Simulation summary

Within hybrid DFT (HSE06), NiTiGe half-Heusler is found to have an electronic permittivity of 18.9, a refractive index of 4.35, a birefringence of 0.000, a reflectance below the gap of 0.392 and an electronic polarisability of 9.07 Å³ per formula unit. Within hybrid DFT (HSE06), Au3Rb3Sb2 in R-3m, no. 166 is found to have an electronic permittivity of 7.61, a refractive index of 2.76, a birefringence of 0.227, a reflectance below the gap of 0.219 and an electronic polarisability of 42.4 Å³ per formula unit. BiGaO2S in P4mm was studied in DFT (r2SCAN), where its electronic permittivity equals 6.43, its ionic permittivity equals 22.2, its refractive index equals 2.53, its birefringence equals 0.254, its reflectance below the gap equals 0.189 and its electronic polarisability equals 12.4 Å³ per formula unit. Rb3(B12H12)I in R-3m was studied in DFT (r2SCAN), where its electronic permittivity equals 2.89, its ionic permittivity equals 4.01, its refractive index equals 1.70, its birefringence equals 0.005, its reflectance below the gap equals 0.067 and its electronic polarisability equals 33.1 Å³ per formula unit. InScZnS3 in Cmcm, no. 63 was studied in hybrid DFT (HSE06), where its electronic permittivity equals 7.03, its refractive index equals 2.65, its birefringence equals 0.040, its reflectance below the gap equals 0.205 and its electronic polarisability equals 21.3 Å³ per formula unit. BaMn2O9P2 in C2, no. 5 was studied in r²SCAN+U and HSE06, where its electronic permittivity equals 3.17, its ionic permittivity equals 5.59, its refractive index equals 1.78, its birefringence equals 0.147, its reflectance below the gap equals 0.079 and its electronic polarisability equals 18.7 Å³ per formula unit. Within DFT (r2SCAN), yttrium chromate(VI) (Y2Cr3O12) in Fddd, no. 70 is found to have an electronic permittivity of 3.74, an ionic permittivity of 5.92, a refractive index of 1.93, a birefringence of 0.109, a reflectance below the gap of 0.101 and an electronic polarisability of 26.9 Å³ per formula unit. Y13La3O24 in C2, no. 5 was studied in DFT (r2SCAN), where its electronic permittivity equals 3.82, its ionic permittivity equals 9.95, its refractive index equals 1.95, its birefringence equals 0.005, its reflectance below the gap equals 0.104 and its electronic polarisability equals 71.9 Å³ per formula unit. Within DFT (r2SCAN), Zn2InSbO6 in R3 is found to have an electronic permittivity of 4.30, an ionic permittivity of 11.3, a refractive index of 2.07, a birefringence of 0.035, a reflectance below the gap of 0.122 and an electronic polarisability of 14.2 Å³ per formula unit. rhombohedral yttrium oxyfluoride in R-3m, no. 166 was studied in hybrid DFT (HSE06), where its electronic permittivity equals 3.09, its refractive index equals 1.76, its birefringence equals 0.057, its reflectance below the gap equals 0.076 and its electronic polarisability equals 3.86 Å³ per formula unit. As measured, YOF (orthorhombic) has a refractive index of 1.76 (at 589 nm). β-zinc pyrovanadate was studied in DFT (r2SCAN), where its electronic permittivity equals 4.85, its ionic permittivity equals 36.7, its refractive index equals 2.20, its birefringence equals 0.086, its reflectance below the gap equals 0.141 and its electronic polarisability equals 17.9 Å³ per formula unit. BiYO4 in P2/c, no. 13 was studied in hybrid DFT (HSE06), where its electronic permittivity equals 4.92, its refractive index equals 2.22, its birefringence equals 0.088, its reflectance below the gap equals 0.143 and its electronic polarisability equals 10.7 Å³ per formula unit. scandium dioxide (ScO2) in C2/m, no. 12 was studied in DFT (r2SCAN), where its electronic permittivity equals 4.47, its ionic permittivity equals 8.14, its refractive index equals 2.12, its birefringence equals 0.192, its reflectance below the gap equals 0.128 and its electronic polarisability equals 4.05 Å³ per formula unit. Within hybrid DFT (HSE06), protactinium pentachloride (PaCl5) in C2/c, no. 15 is found to have an electronic permittivity of 3.22, a refractive index of 1.80, a birefringence of 0.129, a reflectance below the gap of 0.081 and an electronic polarisability of 18.2 Å³ per formula unit. Within hybrid DFT (HSE06), GaBa2HP4O14 in P-1, no. 2 is found to have an electronic permittivity of 2.72, a refractive index of 1.65, a birefringence of 0.040, a reflectance below the gap of 0.060 and an electronic polarisability of 24.2 Å³ per formula unit. Within hybrid DFT (HSE06), Ba(OH)2·H2O in Pmc2_1, no. 26 is found to have an electronic permittivity of 2.64, a refractive index of 1.62, a birefringence of 0.060, a reflectance below the gap of 0.057 and an electronic polarisability of 7.00 Å³ per formula unit. NpP4S12 in I4_1/a, no. 88 was studied in r²SCAN and PBEsol+U, where its electronic permittivity equals 5.84, its ionic permittivity equals 3.21, its refractive index equals 2.42, its birefringence equals 0.482, its reflectance below the gap equals 0.172 and its electronic polarisability equals 63.0 Å³ per formula unit. Within BLYP, double perovskite NbInCa2O6 is found to have an electronic permittivity of 4.79. Within r²SCAN+U and HSE06, CrMoO4 in I41md is found to have an electronic permittivity of 6.43, an ionic permittivity of 14.7, a refractive index of 2.54, a birefringence of 0.059, a reflectance below the gap of 0.189 and an electronic polarisability of 9.78 Å³ per formula unit. CaZn7O8 in P3m1 was studied in DFT (r2SCAN), where its electronic permittivity equals 4.16, its ionic permittivity equals 4.81, its refractive index equals 2.04, its birefringence equals 0.004, its reflectance below the gap equals 0.117 and its electronic polarisability equals 24.3 Å³ per formula unit. Within hybrid DFT (HSE06), WCa2BaN4 in Pmn2_1, no. 31 is found to have an electronic permittivity of 4.56, a refractive index of 2.14, a birefringence of 0.043, a reflectance below the gap of 0.131 and an electronic polarisability of 19.1 Å³ per formula unit. Within r²SCAN and HSE06, TaCu2LaBa2O8 in P4/mmm, no. 123 is found to have an electronic permittivity of 4.78, an ionic permittivity of 32.7, a refractive index of 2.19, a birefringence of 0.166, a reflectance below the gap of 0.138 and an electronic polarisability of 25.3 Å³ per formula unit. cobalt(II) fluoride (CoF2) in Pa-3, no. 205 was studied in hybrid DFT (HSE06), where its electronic permittivity equals 2.55, its refractive index equals 1.60, its birefringence equals 0.000, its reflectance below the gap equals 0.053 and its electronic polarisability equals 2.62 Å³ per formula unit. Experimentally, CoF2 (P42/mnm) has a refractive index of 1.547 (at 589 nm, along c). Experimentally, CoF2 (rutile, P42/mnm) has an electronic permittivity of 2.25 (single crystal, in the basal plane, 300 K, infrared reflectivity). tetragonal MoNd2O6 in I4_1/acd, no. 142 was studied in DFT (r2SCAN), where its electronic permittivity equals 4.25, its ionic permittivity equals 9.67, its refractive index equals 2.06, its birefringence equals 0.002, its reflectance below the gap equals 0.120 and its electronic polarisability equals 15.9 Å³ per formula unit.